First-principles data

[PBEsol] BaLa2MnS5 in I4/mcm, spins alternating (101) planes: highest spin moment of any atom = 3.801 Bohr magnetons, energy relative to the FM-initialized state = -76.14 meV per Mn atom [measured: BaLa2MnS5 (I4/mcm): ordered moment 4.21 μB (for Mn, 7 K, powder neutron diffraction)]
[MGGAC] Cs2RbCuF6 in Fm-3m, no. 225: highest spin moment of any atom = 1.216 Bohr magnetons
[HSE06] Hf2RuTiO8 in Cmmm, no. 65, cell parameters taken from Hf2ZrTiO8: highest spin moment of any atom = 1.623 Bohr magnetons
[r2SCAN+D3(BJ)] RuGaCl6 in R-3: highest spin moment of any atom = 0.747 Bohr magnetons
[M06-SX] LaPrS2Cl2 in P4mm, no. 99, superlattice, 1/1 stacking: highest spin moment of any atom = 1.906 Bohr magnetons
[rev-vdW-DF2] CrCl6 in P-31m, on the lattice of MoCl6: highest spin moment of any atom = 0.897 Bohr magnetons
[r2SCAN+rVV10] C16Co2F24Se8 in P-1, no. 2: highest spin moment of any atom = 1.038 Bohr magnetons
[HLE17] CuSnF6 in I4/m, no. 87: highest spin moment of any atom = 0.767 Bohr magnetons
[AM05+U+SOC] BiCrI6 in C2, no. 5: highest spin moment of any atom = 3.431 Bohr magnetons, maximum on-site orbital magnetic moment (absolute value) = 0.099 Bohr magnetons
[PBEsol] RbCuInF6 in P-31c, no. 163: highest spin moment of any atom = 0.746 Bohr magnetons, relative energy vs. P312 ordering = -0.226 meV/atom
[PBEsol] NaFeI4 in I-4, no. 82: highest spin moment of any atom = 3.541 Bohr magnetons
[HSE06] Zn2CrS4 in I-42m: highest spin moment of any atom = 2.226 Bohr magnetons
[PBEsol] MnGa2S3O in P1 (remark: doubtful: two programs disagree under PBEsol): highest spin moment of any atom = 3.903 Bohr magnetons
[LDA+U] La4MnOS6 in P6_3mc, no. 186 (remark: not the ground state): highest spin moment of any atom = 4.477 Bohr magnetons
[HISS] UBiTe in P4/nmm, no. 129, biaxially strained by +1% in the (001) plane: highest spin moment of any atom = 2.780 Bohr magnetons
[HISS] HfZr2VN4 in Cm, no. 8, +1.5% [100] uniaxial strain, lateral dimensions fixed: highest spin moment of any atom = 2.067 Bohr magnetons
[HSE06] GdAgSe2 in I4_1md, no. 109, under 1.5 GPa: highest spin moment of any atom = 6.862 Bohr magnetons
[TM] fluorite NpO2: highest spin moment of any atom = 3.045 Bohr magnetons
[WC] RbVCl3 in P6_3/mmc, no. 194, cell parameters taken from CsVCl3: highest spin moment of any atom = 2.438 Bohr magnetons [measured: unstrained RbVCl3 (P63/mmc): ordered moment 2.31 μB (for V, neutron diffraction)]
[HISS] LaMnSbO6 in P312, no. 149, under 6 GPa: highest spin moment of any atom = 2.768 Bohr magnetons
[optB88-vdW] Tl2CaMn2Te4 in C2/m, no. 12: highest spin moment of any atom = 4.108 Bohr magnetons
[PBEsol+SOC] Mg4MnCd3S4Te4 in Cm, no. 8: highest spin moment of any atom = 4.262 Bohr magnetons, maximum on-site orbital magnetic moment (absolute value) = 0.020 Bohr magnetons
[BEEF-vdW] CoFI in P21/m: highest spin moment of any atom = 2.521 Bohr magnetons
[r2SCAN] MgMnMo2O8 in P-1, no. 2, superlattice, 2/2 stacking (remark: not the ground state): highest spin moment of any atom = 4.369 Bohr magnetons